Experimentally, K (Im-3m) has a C44 of 1.9 GPa. With HSE06, we obtain for K [Im-3m] a C33 of 4.0 GPa, a C44 of 2.7 GPa and a C66 of 2.7 GPa.